Calculated properties

We ran PET-OMAD-S (machine-learned potential) on rhombohedral LuHf₂B₆ [R-3m] and found that its average linear thermal expansion coefficient at 300 K is 5.816 ×10⁻⁶ K⁻¹, its Gruneisen gamma at 300 K is 1.540, its heat capacity at 300 K under constant pressure is 154.98 J/(mol K) and its standard entropy at 298.15 K is 144.27 J/(mol K).
We ran PBEsol on ScAlN2 [P4/mmm] and found that its average linear thermal expansion coefficient at 300 K is 11.23 ×10⁻⁶ K⁻¹, its Gruneisen gamma at 300 K is 2.469, its heat capacity at 300 K under constant pressure is 75.80 J/(mol K) and its standard entropy at 298.15 K is 61.84 J/(mol K).
When cubic AlN [F-43m] is calculated with PBEsol, the average linear thermal expansion coefficient at 300 K is 3.082 ×10⁻⁶ K⁻¹, the Gruneisen gamma at 300 K is 0.773, the heat capacity at 300 K under constant pressure is 30.58 J/(mol K) and the standard entropy at 298.15 K is 20.62 J/(mol K). As measured, AlN (P63mc) has a heat capacity of 30.26 J/(mol K) (ceramic, 300 K) and a standard entropy of 20.2 J/(mol K) (single crystal, 298 K). As measured, AlN (hexagonal, P63mc) has a linear thermal expansion coefficient of 4.6 10⁻⁶/K.
When BN [F-43m] is calculated with PBE, the average linear thermal expansion coefficient at 300 K is 1.802 ×10⁻⁶ K⁻¹, the Gruneisen gamma at 300 K is 0.871, the heat capacity at 300 K under constant pressure is 16.578 J/(mol K) and the standard entropy at 298.15 K is 6.850 J/(mol K). In the lab, it shows a linear thermal expansion coefficient of 4.7 10⁻⁶/K (cubic, 298 to 1173 K) and a heat capacity of 15.79 J/(mol K) (c-BN, cubic, 298.15 K, adiabatic calorimetry). In the lab, BN (hexagonal, P63/mmc) shows a standard entropy of 15.37 J/(mol K) (298 K).
We ran PBEsol on tetragonal MgZnTe₂ [P-4m2] and found that its average linear thermal expansion coefficient at 300 K is 5.748 ×10⁻⁶ K⁻¹, its Gruneisen gamma at 300 K is 0.577, its heat capacity at 300 K under constant pressure is 95.20 J/(mol K) and its standard entropy at 298.15 K is 160.12 J/(mol K).
We ran PET-OMAD-S (machine-learned potential) on monoclinic MgZn₃Se₄ [Cm] and found that its average linear thermal expansion coefficient at 300 K is 7.104 ×10⁻⁶ K⁻¹, its Gruneisen gamma at 300 K is 0.724, its heat capacity at 300 K under constant pressure is 188.88 J/(mol K) and its standard entropy at 298.15 K is 290.64 J/(mol K).
When cubic ZrC (6 GPa) is calculated with PBE, the average linear thermal expansion coefficient at 300 K is 5.087 ×10⁻⁶ K⁻¹, the Gruneisen gamma at 300 K is 1.539, the heat capacity at 300 K under constant pressure is 37.74 J/(mol K) and the standard entropy at 298.15 K is 32.76 J/(mol K). Experiment gives ZrC (B1 (NaCl), Fm-3m) at ambient pressure a linear thermal expansion coefficient of 6.7 10⁻⁶/K (MC_x). Experiment gives ZrC (Fm-3m) at ambient pressure a heat capacity of 9.13 cal/(mol K) (298.15 K). Experiment gives ZrC (cubic, Fm-3m) at ambient pressure a standard entropy of 33.3 J/(mol K) (298 K).
We ran PBEsol on YP [Fm-3m] and found that its average linear thermal expansion coefficient at 300 K is 8.945 ×10⁻⁶ K⁻¹, its Gruneisen gamma at 300 K is 1.425, its heat capacity at 300 K under constant pressure is 46.24 J/(mol K) and its standard entropy at 298.15 K is 55.64 J/(mol K).
When α-Sr is calculated with PBEsol (remark: doubtful: differences from other cells or methods may come from unequal k-meshes, smearings or other settings), the average linear thermal expansion coefficient at 300 K is 22.53 ×10⁻⁶ K⁻¹, the Gruneisen gamma at 300 K is 1.063, the heat capacity at 300 K under constant pressure is 25.21 J/(mol K) and the standard entropy at 298.15 K is 52.89 J/(mol K). Measurements on it find a linear thermal expansion coefficient of 23 10⁻⁶/K, a Grüneisen parameter of 0.9, a heat capacity of 26.3 J/(mol K) (298 K) and a standard entropy of 52.3 J/(mol K) (α, 298 K).
We ran PET-OMAD-S (machine-learned potential) on Ag and found that its average linear thermal expansion coefficient at 300 K is 16.99 ×10⁻⁶ K⁻¹, its Gruneisen gamma at 300 K is 2.364, its heat capacity at 300 K under constant pressure is 25.12 J/(mol K) and its standard entropy at 298.15 K is 40.65 J/(mol K). As measured, Ag (Fm-3m) has a linear thermal expansion coefficient of 19.7 10⁻⁶/K (fcc, 293 to 313 K), a Grüneisen parameter of 2.4 (close-packed), a heat capacity of 25.2 J/(mol K) (298 K) and a standard entropy of 42.6 J/(mol K) (298.15 K, evaluated compilation).
When zinc-blende ZnS [F-43m] is calculated with LDA, the average linear thermal expansion coefficient at 300 K is 5.695 ×10⁻⁶ K⁻¹, the Gruneisen gamma at 300 K is 0.750, the heat capacity at 300 K under constant pressure is 44.76 J/(mol K) and the standard entropy at 298.15 K is 57.12 J/(mol K). As measured, ZnS (F-43m) has a linear thermal expansion coefficient of 6.6 10⁻⁶/K (zinc blende, 298 K), a Grüneisen parameter of -0.14 (zincblende, low-temperature limit, from thermal expansion), a heat capacity of 11 cal/(mol K) (sphalerite, 298 K) and a standard entropy of 57.7 J/(mol K) (sphalerite, 298.15 K).
We ran PBEsol on hexagonal Hf₃ScB₈ [P6/mmm] and found that its average linear thermal expansion coefficient at 300 K is 4.839 ×10⁻⁶ K⁻¹, its Gruneisen gamma at 300 K is 1.333, its heat capacity at 300 K under constant pressure is 192.2 J/(mol K) and its standard entropy at 298.15 K is 155.9 J/(mol K).
We ran PET-OMAD-S (machine-learned potential) on AlB2-type ZrB2 [P6/mmm] and found that its average linear thermal expansion coefficient at 300 K is 6.019 ×10⁻⁶ K⁻¹, its Gruneisen gamma at 300 K is 1.452, its heat capacity at 300 K under constant pressure is 50.25 J/(mol K) and its standard entropy at 298.15 K is 38.25 J/(mol K). In the lab, it shows a linear thermal expansion coefficient of 6.88 10⁻⁶/K (hexagonal, ceramic, approximate), a heat capacity of 48.24 J/(mol K) (298.15 K, adiabatic calorimetry) and a standard entropy of 35.94 J/(mol K) (single crystal, 298.15 K, adiabatic calorimetry).
We ran PBEsol on cubic Al₃InP₄ [P-43m] and found that its average linear thermal expansion coefficient at 300 K is 3.289 ×10⁻⁶ K⁻¹, its Gruneisen gamma at 300 K is 0.494, its heat capacity at 300 K under constant pressure is 169.60 J/(mol K) and its standard entropy at 298.15 K is 191.44 J/(mol K).
We ran PBEsol on MgO and found that its average linear thermal expansion coefficient at 300 K is 10.72 ×10⁻⁶ K⁻¹, its Gruneisen gamma at 300 K is 1.569, its heat capacity at 300 K under constant pressure is 37.70 J/(mol K) and its standard entropy at 298.15 K is 27.48 J/(mol K). When it is measured, the linear thermal expansion coefficient is 13.5 10⁻⁶/K (approximate), the Grüneisen parameter is 1.52 (295 K, from measured expansion), the heat capacity is 37.15 J/(mol K) (single crystal, 298 K, macrocrystal) and the standard entropy is 26.95 J/(mol K) (298 K, microcrystal).
When tetragonal Ga₂PN [P-4m2] is calculated with PET-OMAD-S (machine-learned potential), the average linear thermal expansion coefficient at 300 K is 4.912 ×10⁻⁶ K⁻¹, the Gruneisen gamma at 300 K is 0.763, the heat capacity at 300 K under constant pressure is 81.92 J/(mol K) and the standard entropy at 298.15 K is 88.40 J/(mol K).
When BaSrF4 [P4/mmm] is calculated with PBEsol, the average linear thermal expansion coefficient at 300 K is 18.35 ×10⁻⁶ K⁻¹, the Gruneisen gamma at 300 K is 1.711, the heat capacity at 300 K under constant pressure is 141.78 J/(mol K) and the standard entropy at 298.15 K is 178.56 J/(mol K).
When KCl is calculated with PBEsol, the average linear thermal expansion coefficient at 300 K is 37.86 ×10⁻⁶ K⁻¹, the Gruneisen gamma at 300 K is 1.602, the heat capacity at 300 K under constant pressure is 51.20 J/(mol K) and the standard entropy at 298.15 K is 82.94 J/(mol K). In the lab, it shows a linear thermal expansion coefficient of 36.6 10⁻⁶/K (300 K), a Grüneisen parameter of 1.383 (rock salt, single crystal, 297 K, resonance), a heat capacity of 51.3 J/(mol K) (298 K) and a standard entropy of 82.55 J/(mol K) (298 K).
We ran PBEsol on cubic Na₄H₃F [Pm-3m] (remark: doubtful) and found that its average linear thermal expansion coefficient at 300 K is 34.85 ×10⁻⁶ K⁻¹, its Gruneisen gamma at 300 K is 1.355, its heat capacity at 300 K under constant pressure is 152.24 J/(mol K) and its standard entropy at 298.15 K is 166.96 J/(mol K).
When L12 Pd₃Au is calculated with PBEsol, the average linear thermal expansion coefficient at 300 K is 10.63 ×10⁻⁶ K⁻¹, the Gruneisen gamma at 300 K is 2.328, the heat capacity at 300 K under constant pressure is 101.52 J/(mol K) and the standard entropy at 298.15 K is 150.52 J/(mol K).
We ran PET-OMAD-S (machine-learned potential) on γ-MgAgSb and found that its average linear thermal expansion coefficient at 300 K is 19.76 ×10⁻⁶ K⁻¹, its Gruneisen gamma at 300 K is 2.073, its heat capacity at 300 K under constant pressure is 74.76 J/(mol K) and its standard entropy at 298.15 K is 121.59 J/(mol K). When MgAgSb (F-43m) is measured, the linear thermal expansion coefficient is 21 10⁻⁶/K (300 to 693 K, high-temperature powder X-ray diffraction).
We ran PBEsol on B1 SrSe and found that its average linear thermal expansion coefficient at 300 K is 14.46 ×10⁻⁶ K⁻¹, its Gruneisen gamma at 300 K is 1.460, its heat capacity at 300 K under constant pressure is 49.42 J/(mol K) and its standard entropy at 298.15 K is 81.42 J/(mol K).
We ran PET-OMAD-S (machine-learned potential) on rhombohedral CoAl [R-3m] and found that its average linear thermal expansion coefficient at 300 K is 9.593 ×10⁻⁶ K⁻¹, its Gruneisen gamma at 300 K is 1.636, its heat capacity at 300 K under constant pressure is 43.46 J/(mol K) and its standard entropy at 298.15 K is 42.36 J/(mol K). As measured, CoAl (cubic, Pm-3m) has a standard entropy of 54.4 J/(mol K) (298 K).
When monoclinic Mg₃ZnSe₄ [Cm] is calculated with PET-OMAD-S (machine-learned potential), the average linear thermal expansion coefficient at 300 K is 5.146 ×10⁻⁶ K⁻¹, the Gruneisen gamma at 300 K is 0.495, the heat capacity at 300 K under constant pressure is 186.08 J/(mol K) and the standard entropy at 298.15 K is 281.76 J/(mol K).